GGA-PBEsol gives CsNpAgS3 (#63) an a-axis length of 4.051 angstrom, a b lattice parameter of 15.09 angstrom, a unit-cell parameter c of 10.25 angstrom, a density of 6.082 g/cm³, a nearest-neighbor distance averaged over all atoms of 2.664 angstrom and a shortest Ag–neighbor distance in the first coordination shell of 2.442 angstrom. In experiments on CsNpAgS3 (Cmcm), a = 4.077, b = 15.144, c = 10.441 Å (100 K, diffraction, on the paper's own axes). SCAN gives CaAlSiN3 (#9) an a-axis length of 9.830 angstrom, a b lattice parameter of 5.637 angstrom, a unit-cell parameter c of 5.031 angstrom and an angle β between lattice vectors a and c of 90.12 degrees. r²SCAN gives La3Ag2NiGa2Sn (#38) an a-axis length of 4.203 angstrom, a b lattice parameter of 12.99 angstrom, a unit-cell parameter c of 7.656 angstrom, a density of 7.544 g/cm³ and a nearest-neighbor distance averaged over all atoms of 2.863 angstrom. r2SCAN+D3(BJ) gives CdSnO2 (#25) an a-axis length of 3.797 angstrom, a b lattice parameter of 11.06 angstrom, a unit-cell parameter c of 4.779 angstrom, a density of 6.531 g/cm³, a nearest-neighbor distance averaged over all atoms of 2.160 angstrom and a shortest O–neighbor distance in the first coordination shell of 2.138 angstrom. HSE06 predicts that Ag2CdGeSSe3 (#8) has an a-axis length of 8.190 angstrom, a b lattice parameter of 8.290 angstrom, a unit-cell parameter c of 7.293 angstrom, a density of 5.400 g/cm³ and a nearest-neighbor distance averaged over all atoms of 2.410 angstrom. r2SCAN+rVV10 gives Hf2SnPtS8 (#156) an a-axis length of 3.613 angstrom, a unit-cell parameter c of 22.95 angstrom, a density of 5.935 g/cm³ and a nearest-neighbor distance averaged over all atoms of 2.510 angstrom. r²SCAN predicts that Pd2AsTe (P-6m2) has an a-axis length of 3.980 angstrom, a unit-cell parameter c of 5.730 angstrom, a density of 8.774 g/cm³ and a nearest-neighbor distance averaged over all atoms of 2.686 angstrom. r2SCANh predicts that NdTe2 (#129) has an a-axis length of 4.501 angstrom and a unit-cell parameter c of 9.162 angstrom. As measured, NdTe2 (P4/nmm) has a = 4.377, c = 9.06 Å (Cu2Sb type). r2SCANh gives YCu2 (#74) an a-axis length of 4.249 angstrom, a b lattice parameter of 6.790 angstrom and a unit-cell parameter c of 7.383 angstrom. Experiment gives YCu2 (Imma) a = 4.308, b = 6.891, c = 7.303 Å (diffraction, on the paper's own axes). r²SCAN gives Fe3Pt2Ni3 (#47) an a-axis length of 3.665 angstrom, a b lattice parameter of 3.675 angstrom and a unit-cell parameter c of 7.385 angstrom. GGA-PBEsol gives TiAl3-type Pd3In (#139) an a-axis length of 4.085 angstrom and a unit-cell parameter c of 7.500 angstrom. When it is measured, a = 4.1, c = 7.476 Å. vdW-DF2 predicts that TiNiSb (F-43m) has an a-axis length of 6.110 angstrom. Experiment gives TiNiSb (F-43m) a = 5.878 Å (diffraction). r²SCAN predicts that TaVTi4Ga2 (#139) (biaxially strained by -1% in the (001) plane) has an a-axis length of 5.920 angstrom, a unit-cell parameter c of 7.278 angstrom, a density of 7.327 g/cm³, a nearest-neighbor distance averaged over all atoms of 2.773 angstrom, a shortest Ga–neighbor distance in the first coordination shell of 2.773 angstrom and a maximum distance from Ga to its first-shell neighbors of 2.960 angstrom. r2SCAN+D3(BJ) predicts that C5H4N2O3S2 (#2) has an a-axis length of 5.758 angstrom, a b lattice parameter of 7.339 angstrom, a unit-cell parameter c of 8.975 angstrom, a density of 1.965 g/cm³, a nearest-neighbor distance averaged over all atoms of 1.232 angstrom and a shortest S–neighbor distance in the first coordination shell of 1.733 angstrom. Experimentally, it has a = 5.833, b = 7.459, c = 9.197 Å (293 K, X-ray diffraction, on the paper's own axes). r2SCAN+rVV10 predicts that HgSO4 (#31) has an a-axis length of 6.621 angstrom, a b lattice parameter of 4.741 angstrom and a unit-cell parameter c of 4.803 angstrom. When HgSO4 (Pmn21) is measured, a = 6.581, b = 4.785, c = 4.821 Å (diffraction, on the paper's own axes). GGA-PBEsol gives PdNi5 (#164) an a-axis length of 2.531 angstrom and a unit-cell parameter c of 12.16 angstrom.